Calculated properties

Ba2B10O17 [P-1] was studied in r²SCAN0, where its theoretical bandgap equals 8.77 eV. Interstitial H in CaSiN2 [Pbca] was studied in HSE06, where its charge-state transition level (+/-) referenced to the VBM equals 2.82 eV and its charge-state transition level (+/-) under the CBM equals 1.93 eV. Rh4Ni3Sn [I4/mmm] was studied in PBEsol, where its mean density of states in a window of roughly ±0.4 eV centred on EF equals 1.430 states/eV per atom, its spin polarization ratio near the Fermi energy equals -4.72 % and its maximum atom-resolved spin moment equals 0.429 μ_B. a cubic diiridium phosphide (100)/cubic magnesium oxide (100) stack, coincidence cell 2 was studied in r²SCAN+rVV10 (remark: this method failed a lab check: work of separation), where its separation work equals 1.22 J/m^2. Be5Te3Se2 [No. 119] was studied in r²SCAN + spin-orbit coupling, where its SO split-off energy equals 0.79 eV, its valence-band spin splitting equals 0.00 meV and its conduction-band spin splitting equals 0.00 meV. Sr2SnO4 [No. 138] was studied in DD-RSH-CAM, where its theoretical band gap energy Eg from DD-RSH-CAM equals 6.20 eV. In the lab, Sr2SnO4 (Cmce) shows an optical gap of 4.6 eV (roughly, at an unstated temperature, by optical absorption). Within HISS+SOC, W3MoN4 [No. 187] is found to have a volume of 9.9 Å^3/atom. Within r²SCAN with HSE06 band edges, a substitutional Sr impurity at the Ag site (Sr_Ag) in LaAg3P2S8 [No. 15] (site 8f at 0.15 0.11 0.77) is found to have an unpaired electron number in the q = +1 state of 0.00 and an unpaired electron number in the q = 0 state of 1. Within r²SCAN, ScZrSnN [No. 164] (on the lattice of ScTiSnN) is found to have an electrical resistivity at 300 K of 16.4 μΩ-cm. Within r²SCAN with HSE06 band edges, a substitutional N impurity at the O site (N_O) in petedunnite (CaZnSi2O6) (site 8f at 0.15 0.02 0.01) is found to have a charge-state transition level (+/0) under the CBM of 5.77 eV, a charge-state transition level (0/-) referenced to the VBM of 1.86 eV and a charge-state transition level (0/-) under the CBM of 4.31 eV. Within r²SCAN, ZrPdAuZn [No. 216] is found to have a reflectivity (450 nm) of 36 %, a reflectivity (550 nm) of 44 %, a reflectivity (633 nm) of 40 % and a reflectivity (650 nm) of 42 %. CsBeSb [No. 139] was studied in r²SCAN+rVV10, where its volume equals 38.2 Å^3/atom. SrBiS2F [No. 129] was studied in r²SCAN+rVV10, where its distance to the convex hull equals 0.0 meV per atom, its cohesion energy equals 4.33 eV atom⁻¹, its density equals 5.58 g/cm3 and its ΔHf (incl. SOC) equals -1.969 eV atom⁻¹. Within r²SCAN, URhIn(10-10) [No. 189] (terminated by a half-occupied layer of URhIn, with In beneath) is found to have a mean in-plane tensile surface stress of 1.8 N/m. Within r²SCAN and r²SCAN+rVV10, InSbSe [No. 8] (remark: signs depend on the cell's orientation) is found to have an electro-optic tensor element r33 of -3.48 pm/V, an electro-optic tensor element r11 of -3.14 pm/V, an electro-optic tensor element r13 of -2.68 pm/V, an electro-optic tensor element r31 of -2.66 pm/V, an electro-optic tensor element r51 of -2.41 pm/V and an electro-optic tensor element r53 of -1.48 pm/V. CaCu6Sn2 [No. 123] was studied in r²SCAN, where its shear modulus equals 31.9 GPa, its modulus of elasticity in tension equals 85.1 GPa, its lateral contraction ratio ν equals 0.33, its density equals 7.18 g/cm3, its bulk modulus of elasticity equals 85.0 GPa and its universal anisotropy index (5G_V/GR + KV/KR − 6) equals 2.8. Within r²SCAN, AuCr2S4 [No. 227] is found to have a n(Au 5d) per atom summed over filled states of 9.4, a barycentre of the filled part of the Au 5d band referenced to the Fermi energy of -3.79 eV, a n(Cr 3d) per atom summed over filled states of 4.7, a barycentre of the filled part of the Cr 3d band referenced to the Fermi energy of -2.26 eV, a n(S 3p) per atom summed over filled states of 4.6 and a barycentre of the filled part of the S 3p band referenced to the Fermi energy of -3.43 eV. Within HSE06, LiAgSr2As2 [No. 115] is found to have an energy relative to the composition-weighted average of LiSrAs and AgSrAs in their P4/nmm forms of -14.66 meV per atom. ZrMoN2 [P4/mmm] was studied in MGGAC, where its mean density of states in a window of roughly ±0.2 eV centred on EF equals 0.612 states/eV per atom. Zr2O(AsO4)2 [No. 12] was studied in r²SCAN, where its ε_elec from r2SCAN equals 3.44. Within HSE06+D3(BJ), a substitutional Al impurity at the Ti site (Al_Ti) in TiSnS4 [No. 164] (25% Al) (remark: doubtful: the cell isn't fully relaxed) is found to have a theoretical gap between the highest occupied and lowest unoccupied levels of 0.000 eV. ZnGe2O5 [No. 15] was studied in rSCAN, where its theoretical minimum direct energy gap equals 2.669 eV. Sr2PdPt3Zn4 [No. 115] was studied in r²SCAN, where its shear modulus equals 27.7 GPa, its modulus of elasticity in tension equals 75.8 GPa, its lateral contraction ratio ν equals 0.37, its density equals 9.64 g/cm3, its bulk modulus of elasticity equals 94.6 GPa and its universal anisotropy index (5G_V/GR + KV/KR − 6) equals 0.58. Within r²SCAN with HSE06 band edges, Zn on Cu's site in CuMg2GaSe4 [I-42m] (remark: further charges may be stable) is found to have an unpaired electron number in the q = +1 state of 0.00 and an unpaired electron number in the q = 0 state of 1. Within r²SCAN+D3(BJ)-ATM, a two-dimensional (2D) nanosheet of In2Te5 [No. 12] (2 layers) is found to have a cleavage energy of 0.27 J/m^2. Within r²SCAN+rVV10 with HSE06 band edges, the orthorhombic Te2SO7(010)/orthorhombic OsAs2(101) interface is found to have an Ev(Te2SO7) - Ev(OsAs2) of -4.02 eV and an Ec(Te2SO7) - Ec(OsAs2) of -0.451 eV. IrSbSe4 [C2/m] was studied in r²SCAN+rVV10 shifted to the HSE06 gap, where its theoretical absorption onset energy minus bandgap equals 0.17 eV, its photon energy at which the direct absorption coefficient reaches 10 μm⁻¹ equals 1.67 eV, its direct optical absorption coefficient α at λ = 589 nm equals 29 per μm and its η_max of an ideal 0.5 μm thick solar cell (direct transitions only) equals 26.3 %. Within r²SCAN, amorphous Se-Ge-Sn (27 at.% Ge and 15 at.% Sn, balance Se) (remark: a learned potential made the glass) is found to have a static dielectric constant ε0 of 20.1. K2NaInP2 [No. 72] was studied in r²SCAN+rVV10, where its specific heat capacity at constant volume cV (T = 298 K) equals 0.510 J g⁻¹ K⁻¹. A Cs antisite on the Tb site (Cs_Tb) in CsTbZnSe3 [No. 63] was studied in r²SCAN+rVV10 with HSE06 band edges (remark: further charges may be stable), where its no-phonon line energy for electron trapping by the defect in charge state -1 equals 1.78 eV, its Franck-Condon shift dFC for capture of an electron by a center of charge -1 equals 0.62 eV, its mean energy of the phonons coupled to electron capture by a center of charge -1 equals 16 meV, its lower bound on the Huang–Rhys factor S for electron capture in charge state -1 equals 38.4, its classical CC-diagram barrier to nonradiative electron trapping by a defect of charge -1 equals 0.55 eV and its free-to-bound emission peak (radiative electron capture, initial q = -1) equals 1.16 eV. V5Ru2Fe(100) [No. 139] (4.1 Å film) was studied in HSE06 (remark: doubtful: it includes the strain energy of another functional's geometry), where its surface energy equals 3.00 J/m^2. Ta2Nb3VN6 [No. 187] was studied in HSE06, where its mean density of states in a window of roughly ±0.4 eV centred on EF equals 0.183 states/eV per atom.